Calculated properties

| formula | space group | functional | volume [Å³/atom] | experimental value |
|---|---|---|---|---|
| orthorhombic LiBaErS₃ | Cmcm, #63 | r2SCAN meta-GGA | 23 | - |
| tetragonal Hf₂SbAsBi₂ | P4mm, #99 | DFT (PBEsol) | 24 | - |
| triclinic CdIn₃₀TcSe₄₀S₈ | P1, #1 | r²SCAN+rVV10 | 25 | - |
| tetragonal TiIr | - | vdW-DF3-opt1 | 15 | volume 15.21 Å³/atom (diffraction) |